DFT results

Boltzmann transport at a constant relaxation time (r2SCAN's bands fitted to HSE06's, with spin-orbit coupling) predicts that the strontium platinum hydride Sr2PtH4 (I4/mmm, No. 139) has a hole conductivity effective mass m*c (p = 10²⁰ cm⁻³, T = 600 K) of 0.54 m0, a thermopower at 600 K for hole doping of 10²⁰ cm⁻³ within the constant scattering time approximation of 184 μV/K, a thermoelectric power factor (PF) anisotropy ratio, best/worst axis, with electron doping optimized for the best axis (T = 600 K) of 135.4, a thermoelectric power factor (PF) anisotropy ratio, best/worst axis, with hole doping optimised for the best axis (T = 600 K) of 1000, a Nv*K* for electrons (n = 10²⁰ cm⁻³, T = 600 K) of 12.5 and a Fermi surface complexity factor at 600 K for a hole concentration of 10²⁰ cm⁻³ of 2.2.
r2SCAN+rVV10 gives OsSbTe (P2_1/c, No. 14) an enthalpy of formation of -0.14 eV/atom.
DFT (LDA) predicts that 2H-ZnS (+0.8% uniaxial strain along [0001]) has a mean atomic volume of 19.0 Å3/atom. Measurements on unstrained ZnS (P63mc) find a volume of 19.81 Å³/atom (diffraction).
r2SCAN+rVV10 predicts that the thallium magnesium chloride Tl2MgCl2 (P-3m1, No. 164) has a mean atomic volume of 26.8 Å3/atom.
DFT-PBEsol gives zinc-blende AlSb (at 2 GPa) a Poisson's ratio from the Hill-averaged bulk and shear moduli of 0.300, a longitudinal sound velocity vl (polycrystalline) of 4.814 km/s, a transverse acoustic velocity vT in polycrystalline form of 2.574 km/s and a θD^el of 280.8 K. When AlSb (F-43m) at ambient pressure is measured, the Poisson's ratio is 0.268 (isotropic average of measured elastic constants), the longitudinal speed of sound is 4.85 km/s (298 K), the transverse speed of sound is 2.84 km/s and the Debye temperature is 292 K.
DFT-r2SCAN gives the Ba-Sn compound BaSn (Cmcm, No. 63) a lowest principal resistivity ρ_min at 300 K (phonon scattering only) of 38.81 uOhm cm, an electrical resistivity anisotropy ratio (max/min) of 7.85, a ρph(77 K) from Ziman's formula with r2SCAN of 14.46 uOhm cm, a temperature coefficient of the phonon-limited resistivity at 300 K in r2SCAN of 0.34 % per K, a Drude relaxation time at 300 K (r2SCAN) of 26.8 fs and a ħω_p (r²SCAN) of 1.64 eV.
SevenNet-l3i5 (machine-learned potential) predicts that the copper aluminum telluride CuAlTe2 (R-3m, No. 166) has an enthalpy of formation of -0.10 eV/atom.
r2SCAN+U gives Cs5Rb2Ni2F11 (I4mm) a largest site-resolved magnetic moment of 1.74 Bohr magnetons and a magnetisation μ0M of 0.00 T.
r2SCAN+rVV10 gives the radium hafnium bromide RaHfBr6 (R-3, No. 148) a magnetic moment of 0.00 μ_B/atom.
DFT-HSE06 predicts that B2P2O7F2 (P2_12_12, No. 18) has a computed minimum direct band gap of 7.99 eV.
DFT (LDA) gives a sheet of BiInSe3 (R3m) (1 layer) (remark: doubtful) a conduction band minimum below the vacuum level of 4.92 eV.
DFT-r2SCAN gives interstitial hydrogen in half-Heusler NbRhSn an interstitial hydrogen binding energy of -1.24 eV, an effective volume of one added hydrogen atom of 3.1 Å³ and a change in total magnetization of the cell upon insertion of one H atom of 0.00 Bohr magnetons.
DFT-PBE gives Ta3Co2Si2B (Cmcm) a computed band gap of 0.00 eV.
DFT-r2SCAN predicts that the Ti-Mn-Al compound Ti3Mn8Al5 (I4/mmm, No. 139) has a magnetic moment of 1.23 μ_B/atom.
DFT-PBEsol predicts that zinc-blende ZnSe (F-43m) (-1.5% biaxial strain in the (001) plane) (remark: without LO-TO splitting) has a top zone-centre optical mode of 215 cm⁻¹. When unstrained ZnSe (zinc blende, F-43m) is measured, the highest zone-centre phonon is 205 cm⁻¹ (powder, 300 K, Raman scattering).
DFT-PBE predicts that SnBrCl (Pnma) has a magnetic moment of 0.00 μ_B/atom.
DFT-PBEsol gives the yttrium indium nitride YIn4N5 (I4/m, No. 87) a lowest Γ-point phonon frequency excluding acoustic modes (imaginary reported as negative) of 134.4 cm⁻¹.
DFT-r2SCAN predicts that the lithium strontium copper nitride Li3SrCuN2 (I4_1md, No. 109) has a mean atomic volume of 13.5 Å3/atom.
r2SCAN+rVV10 predicts that the lithium barium chloride LiBaCl3 (Pm-3m, No. 221) has a ρ_calc of 3.70 g cm⁻³, a signed distance to the hull of all other phases (positive above) of 45 meV per atom and an E_coh of 4.18 eV/atom.
DFT-r2SCAN gives Ba2Zn2ClF7 (P2_1/m, No. 11) a mean atomic volume of 15.8 Å3/atom. Measurements on it find a volume of 15.92 Å³/atom (diffraction).
a calculation of effective masses (r2SCAN on HSE06's structure, without spin-orbit coupling) gives Mg3CdO4 (Cmmm) an average hole effective mass of 1.31 m0, an electron density-of-states effective mass of 0.31 m0, a m*e along the lightest axis of 0.31 m0, an electron effective mass in the heaviest direction of 0.33 m0, a vertical energy gap from the conduction band edge to the next band up of 3.88 eV and a valence-band DOS effective mass of 4.96 m0.
DFT-r2SCAN gives Hf2ON2 (Ibca, No. 73) a ρ_calc of 10.51 g cm⁻³, a signed distance to the hull of all other phases (positive above) of 10 meV per atom and an E_coh of 7.49 eV/atom.
r2SCAN+rVV10 gives CdZnGeSe4 (I-4, No. 82) an εs of 10.2.
r2SCAN+rVV10 gives the sodium lutetium chloride NaLuCl4 (I-42m, No. 121) an enthalpy of formation of -2.30 eV/atom.
r2SCAN+U predicts that BaCoSiO4 (R3, No. 146) has a ρ_calc of 4.20 g cm⁻³ and a signed distance to the hull of all other phases (positive above) of 69 meV per atom.
r2SCAN+U predicts that Sr7Mn2O11 (I4/mmm) has a magnetic moment of 0.00 μ_B/atom.
r2SCAN gives Ge grown at 900 °C and doped with Ga to 10^20.58 cm⁻³ a log₁₀(p/cm⁻³) of 20.58 and a log10 of the solid solubility limit in atoms/cm³ of 20.94.
DFT-PBEsol gives K2TlAsS3 (P2_13, No. 198) a computed minimum direct band gap of 2.23 eV.
MACE-MPA-0 (machine-learned potential) predicts that TaNbAsP (Pmm2, No. 25) (-0.75% biaxial strain in the (001) plane) has an E_strain of 2.281 meV per atom and an avg. in-plane stress (+ = tension) of -2.971 GPa.
DFT-r2SCAN gives the lanthanum ruthenium silicide LaRuSi3 (I4mm, No. 107) a mean atomic volume of 18.1 Å3/atom.
HSEsol gives famatinite Cu3SbS4 a mean atomic volume of 19.0 Å3/atom. Experimentally, it has a volume of 19.49 Å³/atom (diffraction).
PBE+D3 predicts that MgGeN2 (P3m1) has a lowest Γ-point phonon frequency excluding acoustic modes (imaginary reported as negative) of 151.9 cm⁻¹.